{"formula": "Ca2Rh2Ge", "sg": "Fdd2", "xc": "r2SCAN", "bulk modulus [GPa]": 73}
{"formula": "In2ZrS5", "sg": "P-3m1", "xc": "r2SCAN+rVV10", "bulk modulus [GPa]": 39}
{"formula": "LiBa2GaS4", "sg": "P21/m", "xc": "r2SCAN+rVV10", "bulk modulus [GPa]": 47}
{"formula": "Zr3TaSe8", "sg": "R-3m", "xc": "r2SCAN+rVV10", "bulk modulus [GPa]": 37}
{"formula": "SrZn2Te3", "sg": "P-3m1", "xc": "PET-OMat-S (machine-learned potential)", "bulk modulus [GPa]": 43}
{"formula": "lithium barium phosphate", "sg": "P63", "xc": "r2SCAN", "bulk modulus [GPa]": 73}
{"formula": "MgFe2O5", "sg": "Cmcm", "xc": "r2SCAN+U", "bulk modulus [GPa]": 136}
{"formula": "NiMn3O8", "sg": "R-3m", "xc": "r2SCAN+U+rVV10", "bulk modulus [GPa]": 80}
{"formula": "Hf4AlN2", "sg": "Cmcm", "xc": "r2SCAN", "bulk modulus [GPa]": 185}
{"formula": "KSrSb", "sg": "P4/nmm", "xc": "r2SCAN+rVV10", "bulk modulus [GPa]": 17}
{"formula": "chromia", "sg": "R-3c", "xc": "optB88-vdW", "bulk modulus [GPa]": 215, "observed": "bulk modulus 234 GPa"}
{"formula": "Mn3Al2B3", "sg": "Cmcm", "xc": "r2SCAN", "bulk modulus [GPa]": 134}
{"formula": "Zr2N2O", "sg": "I4/mmm", "xc": "SevenNet-l3i5+D3(BJ) (machine-learned potential)", "bulk modulus [GPa]": 146}
{"formula": "BaSr2Nb6F20", "sg": "Cc", "xc": "r2SCAN", "bulk modulus [GPa]": 37}
{"formula": "CdSnAsP", "sg": "I212121", "xc": "r2SCAN+rVV10", "bulk modulus [GPa]": 62}
{"formula": "BaSr2MgO", "sg": "P4/mmm", "xc": "HSE06", "bulk modulus [GPa]": 30}
{"formula": "Pd5GaSb", "sg": "P4/mmm", "xc": "r2SCAN", "bulk modulus [GPa]": 156}
{"formula": "Sr6Rh5O15", "sg": "R32", "xc": "r2SCAN", "bulk modulus [GPa]": 99}
{"formula": "Sc5AlN6", "sg": "P2/m", "xc": "MACE-MPA-0 (machine-learned potential)", "bulk modulus [GPa]": 210}
{"formula": "Zn2GeSiAs4", "sg": "I-4", "xc": "r2SCAN+rVV10", "bulk modulus [GPa]": 76}
{"formula": "CaMnOS", "sg": "Cmc21", "xc": "r2SCAN", "bulk modulus [GPa]": 73}
{"formula": "SrNi2In", "sg": "P63/mmc", "xc": "r2SCAN", "bulk modulus [GPa]": 63}
{"formula": "A15 molybdenum", "xc": "r2SCAN", "bulk modulus [GPa]": 268, "observed": "Mo (bcc, Im-3m): bulk modulus 272.5 GPa"}
{"formula": "ordered CdGe0.5Si0.5Sb2", "sg": "I-4", "xc": "PBEsol", "bulk modulus [GPa]": 49}
{"formula": "Zr4In2N", "sg": "I41/amd", "xc": "r2SCAN", "bulk modulus [GPa]": 123}
{"formula": "lanthanum tetraboride", "sg": "P4/mbm", "xc": "r2SCAN", "bulk modulus [GPa]": 173}
{"formula": "BaCa2Au2", "sg": "Cmc21", "xc": "r2SCAN", "bulk modulus [GPa]": 30}
{"formula": "ScZn2Ga3", "sg": "Cmmm", "xc": "r2SCAN", "bulk modulus [GPa]": 85}
{"formula": "Sr3VN3", "sg": "Cmcm", "xc": "r2SCAN", "bulk modulus [GPa]": 77}
{"formula": "C12H8N4NiO2", "sg": "P21/c", "xc": "r2SCAN+rVV10", "bulk modulus [GPa]": 30}
{"formula": "Y2RuCu", "sg": "P4/mmm", "xc": "r2SCAN", "bulk modulus [GPa]": 90}
{"formula": "Ba2Mg3AlGe4", "sg": "P-4m2", "xc": "r2SCAN", "bulk modulus [GPa]": 50}